Computed values

FeCrO3 (R3c) by r2SCAN+U → energy above competing phases 8 meV/atom
orthorhombic AgGaTeSe (Pna2₁) by r2SCAN+rVV10 → density 5.86 g/cm³, energy above competing phases 19 meV/atom, cohesive energy 3.24 eV/atom
CoMgAl4O8 (F-43m) by rigid-ion Morse (force field) → shear modulus (Hill average) 81.72 GPa, Young's modulus (Hill average) 216.9 GPa, elastic constant C11 268.9 GPa, elastic constant C12 179.4 GPa, elastic constant C44 122.2 GPa, Poisson's ratio (Hill average) 0.327
tetragonal Cs₂PdCl₆ (cesium hexachloropalladate) (I4/mmm) by r2SCAN+rVV10 → density 3.84 g/cm³, energy above competing phases 113 meV/atom, cohesive energy 2.96 eV/atom
orthorhombic Na₂NiS₂ (Ibam) by r2SCAN+rVV10 → energy of formation -0.92 eV per atom
wurtzite AlSb (P63mc) by HSE06 → computed band gap 1.64 eV [lab value: AlSb (F-43m): band gap 1.6 eV]
double perovskite Ba₂InSbO₆ by r2SCAN → density 7.08 g/cm³, energy above competing phases -73 meV/atom, cohesive energy 5.02 eV/atom [lab value: Ba2InSbO6 (tetragonal): density 7.33 g/cm³]
hexagonal Ca₂MnSF₄ (P6₃/mmc) by r2SCAN+U → net moment 0.00 μB per atom
monoclinic Ti₂O₃(C₂O₄) (C2/m) by r2SCAN+D4 → density 3.01 g/cm³, energy above competing phases 74 meV/atom
rock-salt zirconium mononitride (Fm-3m), at a pressure of 8 GPa by PBEsol → resistivity at 300 K 10.0 μΩ cm [lab value: ZrN (cubic (A1), Fm-3m) at ambient pressure: resistivity 13.6 μΩ cm]
tetragonal TlCuBe₂Te₄ (I-4) by r2SCAN → volume 26.6 Å³ per atom
monoclinic CdAl₂SnSb₄ (Cm) by PBEsol → energy of formation -0.03 eV per atom
orthorhombic Ge₄Ir₆As₄S₉ (Cmc2₁) by r2SCAN → density 8.46 g/cm³, energy above competing phases 45 meV/atom, cohesive energy 4.77 eV/atom
3R-copper(I) aluminate by PBEsol (remark: without LO-TO splitting) → top optical phonon 754 cm⁻¹ [lab value: highest zone-centre phonon 767 cm⁻¹ (delafossite, powder, Raman spectroscopy)]
hexagonal KAgS (P6₃/mmc) by optB86b-vdW → volume 24.5 Å³ per atom
monoclinic Ba₂UO₅ (C2/c), nonmagnetic calculation by PBE → density 5.72 g/cm³, cohesive energy 6.28 eV/atom
tetragonal Ba₃Mo₂O₅N₂ (I4/mmm) by r2SCAN → energy of formation -2.17 eV per atom
NaLiZnCl4 (Pc) by r2SCAN → density 2.14 g/cm³, energy above competing phases 32 meV/atom, cohesive energy 3.09 eV/atom
Zr3In (I4/mmm) by PBE → energy of formation -0.23 eV per atom
Li2NiCuH6 (Fm-3m) by r2SCAN → density 3.34 g/cm³, cohesive energy 2.78 eV/atom, states at Fermi level 0.14 per eV per atom
rhombohedral MgTiH₄ (R-3m) by PBEsol, harmonic → lowest optical phonon at Γ (negative if imaginary) by PBEsol 187 cm⁻¹, highest phonon at Γ without the LO shift by PBEsol 1490 cm⁻¹, lowest phonon among the waves that double the cell (negative if imaginary) by PBEsol 125 cm⁻¹, most imaginary phonon (negative, or 0 if there is none) by PBEsol 0 cm⁻¹, top of the phonon spectrum by PBEsol 1490 cm⁻¹, mean phonon frequency by PBEsol 831 cm⁻¹
triclinic N₂H₈S₂O₅ (P1) by r2SCAN+D4 → density 1.79 g/cm³, energy above competing phases 160 meV/atom
orthorhombic Li₇Ni₂Rh₅B₄ (Cmmm) by r2SCAN → density 5.70 g/cm³, energy above competing phases 7 meV/atom, cohesive energy 4.41 eV/atom, states at Fermi level 0.19 per eV per atom
orthorhombic ReRu₄B₅ (Amm2) by r2SCAN → shear modulus 190 GPa, Young's modulus 478 GPa